Calculated properties

crystal, space group, case, method, remark, result, experiment
PuAlB4, "Pbam, #55", -, r2SCAN, -, Pu 6d orbital occupancy per atom 2.5; mean energy of the filled plutonium 6d states measured from the Fermi level -4.52 eV; Pu 5f orbital occupancy per atom 5.3; mean energy of the filled plutonium 5f states measured from the Fermi level -0.69 eV; Al 3p orbital occupancy per atom 1.4; mean energy of the filled aluminum 3p states measured from the Fermi level -5.88 eV, -
Ag2HgGeTe2S2, Fmm2, electrons, r2SCAN + SOC, "The undoped crystal's own electrons and holes change the coefficient by 10 μV/K or more up to 10¹⁸ per cm³ at 300 K, up to 10¹⁹ at 600 K and up to 10²⁰ at 900 K, and the second set's often at heavier doping and lower temperature too. Those values hang on the overlap, and on giving electrons and holes the same relaxation time. r2SCAN can close a real gap. HSE06 gives these bands a gap of 0.43 eV", "S (600 K, doping 1e+18 cm⁻³) -46 uV/K; S (600 K, doping 1e+19 cm⁻³) -88 uV/K; S (600 K, doping 1e+20 cm⁻³) -97 uV/K", -
MgGeO3, "P21/m, #11", -, r2SCAN+rVV10, -, ⟨q_Bader⟩(Mg) 1.76 e; ⟨q_Bader⟩(Ge) 2.47 e; ⟨q_Bader⟩(O) -1.41 e, -
Y4CoInGe4, "C2/m, #12", -, r2SCAN, -, shortest Co–Ge bond length 2.38 angstrom; distance between nearest germanium atoms 2.63 angstrom; shortest In–Ge bond length 2.86 angstrom; shortest Y–Ge bond length 2.91 angstrom, -
KBaPaO4, I4mm, -, r2SCAN, -, E_hull 0.0 meV atom⁻¹; cohesive energy per atom 6.19 eV per atom; mass density 5.97 g/cm3; heat of formation with spin-orbit effects included -3.255 eV per atom, -
Nb3Ir5, "Cmmm, #65", -, r2SCAN, -, density of states at the Fermi energy 0.62 per eV per atom, -
Ba2AgCu, R3m, "(11-20) surface, 9.2 Å film", AM05, -, density of states N(E) averaged over approximately E_F ± 0.2 eV 0.496 states/eV per atom, -
CsRbBr2F2, "I4mm, #107", -, MS1, -, directionally averaged hole effective mass (harmonic mean) 2.849 mₑ, -
ScMoO4F, "C2/m, #12", -, r2SCAN, -, average phonon frequency of the Sc atoms 280 cm⁻¹; average phonon frequency of the Mo atoms 303 cm⁻¹; average phonon frequency of the O atoms 426 cm⁻¹; average phonon frequency of the F atoms 292 cm⁻¹, -
Fm-3m VN (100) with a P63/mmc ZrNi3 (10-10) overlayer, -, -, r2SCAN+rVV10, -, W_sep 2.61 J/m2; d_min (film–substrate) 1.89 angstrom; V_CPD 1.16 eV, -
Dy2Se3, "Pnma, #62", -, r2SCAN, 4f levels left out, E_hull 25 meV atom⁻¹; mass density 7.65 g/cm3, -
Ba3Au2Zn2Sb4, P-3m1, -, r2SCAN+rVV10, -, interband imaginary permittivity ε″ at 0.5 eV 8.1; interband imaginary permittivity ε″ at 0.75 eV 5.3; interband imaginary permittivity ε″ at 1 eV 4.5; interband imaginary permittivity ε″ at 1.25 eV 3.6; interband imaginary permittivity ε″ at 1.5 eV 6.2; interband imaginary permittivity ε″ at 2 eV 21, -
Cs3BeF5, I4/mcm, -, r2SCAN, -, hole effective mass in the ab plane 2.3 mₑ; c-axis hole effective mass 4.0 mₑ, -
bcc SF6, Im-3m, at 2 GPa, HSE06+BSE, -, lowest direct exciton binding energy 4.444 eV; optical gap (lowest bright exciton) 6.833 eV; BSE refractive index at 589 nm 1.417, -
ZnNi2F6, "P42/mnm, #136", -, r2SCAN+U, -, avg. on-site spring constant k of Zn 179 N/m; avg. on-site spring constant k of Ni 234 N/m; avg. on-site spring constant k of F 125 N/m, -
Fe6NiPtN2, Fm-3m, -, PBEsol, -, net spin moment 1.57 Bohr magnetons per atom, -
AgP2, "P21/c, #14", -, HSE06 + SOC, -, intrinsic thermopower at 600 K with a scattering rate proportional to the density of states 321 uV/K; intrinsic thermopower at 900 K with a scattering rate proportional to the density of states 274 uV/K, -
ZrGa6Al, "Cmmm, #65", -, r2SCAN, -, ⟨q_Bader⟩(Zr) 1.24 e; ⟨q_Bader⟩(Ga) -0.32 e; ⟨q_Bader⟩(Al) 0.66 e, -
Mg3MnSe4, "P2/c, #13", -, r2SCAN, -, E_hull 25 meV atom⁻¹; cohesive energy per atom 3.62 eV per atom; mass density 4.51 g/cm3, -
La2MnIr4Ge3, "P-4m2, #115", -, r2SCAN, -, asymmetry parameter of the electric field gradient at La 0.98; absolute value of the nuclear quadrupole coupling constant of lanthanum 15.9 MHz; position of the highest-frequency peak in the lanthanum NQR spectrum 3.05 MHz; electric field gradient V_zz at Mn 1.89 ×10²¹ V/m²; asymmetry parameter of the electric field gradient at Mn 0.00, -
Ca3In2As4, Pnnm, "In on As's site, site 4g at 0.23 0.83 0, in the growth that favours it most", r2SCAN+rVV10 with HSE06 band edges, -, defect formation enthalpy with the Fermi energy at midgap 1.56 eV, -
Ca3SnSe4, P4/mmm, -, HSE06, -, cell parameter a 4.218 angstrom; unit cell dimension c 11.97 angstrom; mass density 4.325 g/cm3; ⟨d_NN⟩ 2.978 angstrom; d_min(Se–first shell) 2.970 angstrom; distance from selenium to the furthest atom in its first coordination sphere 3.018 angstrom, -
LiMgCuAl, "I-4m2, #119", -, r2SCAN, -, ΔE_f -0.18 eV per atom, -
Ca2InSbO6, "C2/m, #12", -, HSE06, -, theoretical band gap E_g 3.86 eV, "Ca2InSbO6 (P21/c): band gap 4.5 eV (powder, diffuse reflectance)"
Gd2GeO4(CO3), P-1, -, r2SCAN, -, theoretical band gap E_g 4.37 eV, -
Tl2TiW3O12, R-3m, -, r2SCAN, -, Tl 6s orbital occupancy per atom 1.9; band center ε_6s − E_VBM of occupied Tl states -2.79 eV; Tl 6p orbital occupancy per atom 0.4; band center ε_6p − E_VBM of occupied Tl states -2.51 eV; Ti 3d orbital occupancy per atom 1.9; band center ε_3d − E_VBM of occupied Ti states -2.82 eV, -
Ca3(BO3)2, R-3c, F on O's site, HSE06, further charges may be stable, transition level ε(+/-) measured from the VBM 4.57 eV; transition level ε(+/-) measured down from the CBM 2.18 eV, -
NiCr2Se4, "C2/m, #12", -, r2SCAN, -, vib. free energy (50 K) 32 meV atom⁻¹; vib. free energy (100 K) 28 meV atom⁻¹; vib. free energy (200 K) 11 meV atom⁻¹; vib. free energy (298 K) -18 meV atom⁻¹; vib. free energy (600 K) -148 meV atom⁻¹; vib. free energy (1000 K) -379 meV atom⁻¹, -
TaMoPt6, "P-6m2, #187", -, PBEsol, -, "C33 471.8 GPa; C44 87.00 GPa; Hill-averaged Poisson ratio 0.329; polycrystalline longitudinal sound velocity 4.750 km/s; speed of sound (shear waves, polycrystal) 2.396 km/s; Debye temperature derived from elastic moduli 322.9 K", -
La3Y, "C2/m, #12", -, r2SCAN, -, density of states at the Fermi energy 1.31 per eV per atom, -
MgMnCr2Se6, R3, -, HSE06, -, theoretical energy gap for one spin direction 2.22 eV, -
VCu5, "Cmmm, #65", -, MACE-MPA-0 (machine-learned potential), -, frequency of the lowest Γ-point optical mode (negative values denote imaginary frequencies) 136.5 cm⁻¹, -